First-principles data

When LaNiC2 (Amm2) is measured, a = 3.957, b = 4.561, c = 6.199 Å (orthorhombic CeNiC2 type, 300 K, neutron powder diffraction, on the paper's own axes). We ran LAK on LaNiC<sub>2</sub> [Amm2] and found that its lattice constant a is 4.051 Å, its lattice constant b is 4.580 Å and its lattice constant c is 6.234 Å.
We ran r²SCAN+rVV10 on SrAs2S4 [P1] (remark: without LO-TO splitting) and found that its highest zone-center phonon is 414 cm⁻¹.
When CaTiN<sub>2</sub> [Pmmn] is calculated with r2SCAN, the formation energy is -1.64 eV per atom.
We ran r2SCAN on Ir<sub>5</sub>ZnGa<sub>4</sub> [P4/mmm] and found that its elastic constant (C11) is 378 GPa, its elastic constant (C12) is 180 GPa, its elastic constant (C13) is 178 GPa, its elastic constant (C33) is 374 GPa, its elastic constant (C44) is 90.6 GPa and its elastic constant (C66) is 98.0 GPa.